1. RbNa3Br4 in Pm-3m: DFT (PBEsol) mass density 3.208 g/cm3, mean distance to the closest neighbouring atom 3.130 Å, lattice constant a 6.260 Å, mean Na–neighbor distance (6 nearest neighbors) 3.130 Å, mean Rb–neighbor distance (6 nearest neighbors) 3.130 Å
2. Tl2Cd3Te4 in C2/c: r2SCAN+rVV10 mass density 6.84 g/cm3, energy of cohesion 2.49 eV per atom
3. cesium bismuth bromide in Cm: r2SCAN+rVV10 mass density 4.84 g/cm3, decomposition energy (negative if stable) 29 meV/atom, energy of cohesion 2.88 eV per atom; vs expt.: Cs3Bi2Br9 (P-3m1): density 4.65 g/cm³
4. Pa3As in Pm-3m: DFT (PBE) mass density 14.37 g/cm3, energy of cohesion 6.42 eV per atom, DOS at EF 1.64 per eV per atom
5. half-Heusler LuNiBi: DFT (PBEsol) mass density 11.70 g/cm3, mean distance to the closest neighbouring atom 2.732 Å, lattice constant a 6.310 Å, average of the 4 shortest interatomic distances from the Lu site 2.732 Å; vs expt.: a = 6.335 Å (polycrystal, powder X-ray diffraction)
6. KNaTa2O6 in R-3: DFT (r2SCAN) mass density 6.16 g/cm3, energy of cohesion 6.36 eV per atom
7. La2NCl3 in Ibam: DFT (r2SCAN) mass density 4.46 g/cm3, decomposition energy (negative if stable) -76 meV/atom, energy of cohesion 5.31 eV per atom
8. Pr2NiCoO6 in R-3: DFT (r2SCAN) mass density 7.36 g/cm3, decomposition energy (negative if stable) -9 meV/atom
9. Lu2O2S in P-3m1: DFT (r2SCAN) mass density 8.95 g/cm3, decomposition energy (negative if stable) -96 meV/atom, energy of cohesion 6.92 eV per atom; vs expt.: density 9.02 g/cm³ (hexagonal)
10. LaRu2B6 in Immm: DFT (r2SCAN) mass density 7.26 g/cm3, decomposition energy (negative if stable) 108 meV/atom, energy of cohesion 6.42 eV per atom, DOS at EF 0.33 per eV per atom
11. Ca3NiPt2Cd3 in P-62m: DFT (r2SCAN) mass density 7.85 g/cm3, decomposition energy (negative if stable) 16 meV/atom, energy of cohesion 3.44 eV per atom, DOS at EF 0.36 per eV per atom
12. HgSiH4 in P21/m: r2SCAN+D4 mass density 4.22 g/cm3, decomposition energy (negative if stable) 133 meV/atom